First-principles data

Ba2Ti2O5 in Imma; HSE06; calculated gap of one spin 3.84 eV
Ag6Al in C2/m; r2SCAN; plasma frequency 7.88 eV; rms Fermi velocity 12.5 ×10⁵ m/s; resistivity times mean free path 10.2 ×10⁻¹⁶ Ω m²; lowest plasma frequency 7.29 eV; highest plasma frequency 8.25 eV; resistivity times mean free path along best axis 9.27 ×10⁻¹⁶ Ω m²
PtCu2Au6 in C2/m; r2SCAN; unscreened plasma energy of free electrons 7.03 eV; least unscreened plasma energy over polarisations 6.66 eV; plasmonic quality −ε1/ε2 at 633 nm 0.69; sunlight absorbed by an opaque piece 29 %; daylight through a 10 nm film 34 %; width of hyperbolic range 0.00 eV
monolayer WS2 on V(110); r2SCAN+rVV10; unrelaxed work of separation 1.898 J/m²; spacing 2.103 Å; work function of the contact 4.942 eV; change of vacuum level on adding the sheet -0.337 eV
Nb3Pd4C3 in P3; r2SCAN; magnetic moment 0.00 μB/atom
CaZn2N2 in P-3m1, (01-11) surface; r2SCAN; surface energy 1.17 J/m2
Sr2ZnO3 in C2/c; r2SCAN; strongest infrared line 261 cm-1; strongest infrared line's intensity 379 km/mol; total infrared intensity 3337 km/mol; highest polar longitudinal frequency 668 cm-1
CaAlO(BO3) in Pccn; r2SCAN; volume 12.9 Å³/atom [measured: CaAlO(BO3) (Ccc2): volume 12.89 Å³/atom (diffraction)]